{"formula": "Bi2AlCrO6", "sg": "R3", "case": "at 300 K", "xc": "r2SCAN+U", "frequency at 50% cumulative lattice thermal conductivity for 100 nm grains [cm^-1]": 65, "frequency at 90% cumulative lattice thermal conductivity for 100 nm grains [cm^-1]": 269}
{"formula": "SbTeI", "sg": "C2/m", "xc": "r2SCAN+rVV10", "volume [Å^3/atom]": 36, "experiment": "volume 34.63 Å³/atom (diffraction)"}
{"formula": "Pd5CoSi2", "sg": "P2_1/m, no. 11", "case": "double counting: fixed, bands: r2scan, kelvin: 600", "xc": "r2SCAN+DMFT at 600 K with a fixed double counting", "DMFT magnetic-ion character of the band-edge states (lesser of the two edge values, 0 if there is no gap or a broad band defines it) [%]": 0.00}
{"formula": "ordered Hf0.25Zr0.75O2", "sg": "P2/m, no. 10", "xc": "HSE", "calculated direct band gap [eV]": 5.289}
{"formula": "BaTl2Te2", "sg": "R-3m, no. 166", "xc": "rev-vdW-DF2", "net magnetization [μB/atom]": 0.0}
{"formula": "Ba3CuPtO6", "sg": "C2/c", "case": "at 600 K", "xc": "r²SCAN", "frequency at 50% cumulative lattice thermal conductivity [cm^-1]": 53, "frequency at 90% cumulative lattice thermal conductivity [cm^-1]": 163}
{"formula": "NaAlO2", "sg": "Pna21", "xc": "HSE", "calculated Eg (direct) [eV]": 5.76}
{"formula": "GaCaBaGe", "sg": "Amm2, no. 38", "xc": "r²SCAN", "ε″ (interband, 0.5 eV)": 4.9, "ε″ (interband, 0.75 eV)": 7.8, "ε″ (interband, 1 eV)": 11, "ε″ (interband, 1.25 eV)": 14, "ε″ (interband, 1.5 eV)": 12, "ε″ (interband, 2 eV)": 17}
{"formula": "Zn5Pd6Sc", "sg": "Cmmm, no. 65", "xc": "r²SCAN", "modulus of rigidity (G) [GPa]": 54.0, "Young's modulus E [GPa]": 145, "Poisson's ratio": 0.34, "ρ [g/cm³]": 9.65, "bulk modulus −V(∂P/∂V) [GPa]": 152, "elastic anisotropy index Aᵁ": 0.90}
{"formula": "aluminum phosphide", "sg": "P4_2/mnm, no. 136", "xc": "r²SCAN", "calculated bandgap energy [eV]": 2.2, "experiment": "AlP (phase not stated): band gap 2.45 eV (approximate)"}
{"formula": "CaLaBi6", "sg": "P4/mmm", "case": "(001) surface, ending in half a plane of CaBi over 2 Bi", "xc": "r2SCAN+rVV10", "WF [eV]": 3.2}
{"formula": "thallium(I) perchlorate", "sg": "Pnma, no. 62", "xc": "r²SCAN", "number of 2p electrons per oxygen atom in filled states": 4.7, "centroid of the occupied O 2p PDOS (E_VBM = 0) [eV]": -2.86}